First-principles data

K$_{2}$TeI$_{6}$ (R$\bar{3}$, No. 148) | HSE06 | calculated direct band gap 2.38 eV
Sc$_{3}$NiSi$_{5}$ (Cmmm, No. 65) | r²SCAN | E$_{f}$ -0.7 eV/atom
TeO$_{2}$ (P2$_{1}$, No. 4), non-spin-polarized | r2SCAN+rVV10 | V/N 15 Å³/atom [measured: TeO2 (P41212): volume 14.66 Å³/atom (diffraction)]
3C-AlGaN$_{2}$ (thickness 7 µm, doping 1e16 cm⁻³) | PBE bands corrected to HSE06 with PBE electron-phonon scattering, in energy-diffusion and device equations | breakdown voltage V$_{B}$ 1610 V
AuBa2N (Pbcm, orthorhombic) | r2SCAN+rVV10 | magnetization M 0.0 μB per atom
ordered Cd$_{0.25}$Hg$_{0.75}$Se (P$\bar{4}$3m, No. 215) | GGA-PBE | E$_{f}$ -0.3 eV/atom
CdAuSn (P6$_{3}$/mmc, No. 194) | r²SCAN (remark: doubtful) | N(E) within ~0.2 eV of E$_{F}$ 0.341 states/eV per atom
ordered Sn$_{0.25}$Si$_{0.75}$ (P$\bar{4}$m2, No. 115), (001) plane strained biaxially by +1.5%, remaining dimensions unchanged | GGA-PBE | strain energy 5.101 meV/atom | mean in-plane stress (negative in compression) 2.295 GPa
Dy$_{2}$GeTe (I4$_{1}$/amd, No. 141) | GGA-PBE | mass density 7.92 g/cm3 | signed distance to the hull of all other phases (positive above) 40 meV/atom | electronic density of states at the Fermi level N(E$_{F}$) 0.16 per eV per atom
K5AuP2 (P63/mmc) | r2SCAN+rVV10 | V/N 32 Å³/atom [measured: volume 32.18 Å³/atom (diffraction)]
SiGeO4 (I41md) | GGA-PBEsol | V/N 9 Å³/atom
Bi$_{2}$Te$_{2}$Se (P$\bar{3}$m1, No. 164) | rev-vdW-DF2 | calculated direct band gap 0.32 eV [measured: Bi2Te2Se (kawazulite, rhombohedral tetradymite-type, R-3m): band gap 0.3 eV (single crystal, 295 K, infrared reflectance with Kramers-Kronig analysis)]
Cs$_{3}$BaF$_{5}$ (R3m, No. 160) | r²SCAN | V/N 25 Å³/atom
B3N2As (I-4m2), +1.6% biaxial strain in the (001) plane | GGA-PBE | strain energy 6.675 meV/atom | mean in-plane stress (negative in compression) 8.085 GPa
KLa(O$_{2}$)$_{2}$ (I$\bar{4}$2d, No. 122) | r²SCAN | E$_{f}$ -1.9 eV/atom
cotunnite-type SrH2 (Pnma) | r2SCAN+rVV10 | effective mass of electrons 0.63 m_0
ordered In$_{0.5}$Ga$_{0.5}$S (C2/m, No. 12) | r²SCAN | V/N 24 Å³/atom
BaBiSe$_{2}$F (P4/nmm, No. 129) | derived from G0W0@HSE06 | band gap increase from HSE06 to G0W0 0.29 eV
YInSiO$_{5}$ (C2/c, No. 15), gap: G0W0 | the Bethe-Salpeter equation (on r2SCAN's bands, from G0W0's gap) | calculated first bright exciton energy (based on the G0W0 gap) 4.92 eV
CaHo2S4 (Pnma) | r2SCANh | mass density 5.06 g/cm3 | signed distance to the hull of all other phases (positive above) -11 meV/atom [measured: density 5.1 g/cm³ (orthorhombic)]
MnP$_{2}$ (Pnnm, No. 58) | r²SCAN | V/N 14 Å³/atom
LiCuSe (P4/nmm, No. 129) | HSE06 | calculated direct band gap 1.81 eV
EuIr$_{2}$Si$_{2}$ (P4/nmm, No. 129) | r²SCAN | mass density 11.49 g/cm3 | signed distance to the hull of all other phases (positive above) 56 meV/atom | cohesive energy of the solid 6.15 eV/atom | electronic density of states at the Fermi level N(E$_{F}$) 0.71 per eV per atom
c-BAs, (001) in-plane biaxial strain of +2% | GFN1-xTB (tight binding) | effective mass of electrons 0.38 m_0